## Cr2ZrSe5 in C2/m
r2SCAN+rVV10 results
calculated density: 5.64 g/cc
E_coh per atom: 4.45 eV/atom

## GeSe in P6_3/mmc, no. 194, at a pressure of 0.5 GPa
vdW-DF-cx results
atomic volume: 23.1 Å^3/atom
expt.: GeSe (Pnma) at ambient pressure: volume = 22.57 Å³/atom (diffraction)

## Li5La5Si4N12 in P-4b2, C on N's site, site 4g at 0.21 0.71 0, in the growth that favours it most
r2SCAN with HSE06 band edges results
E_form at the VBM (q = 0): 1.85 eV
E_form at the VBM (q = -1): 3.38 eV

## RhRu3Hf4 in I4/mmm, no. 139
DFT (r2SCAN) results
incompressibility: 203 GPa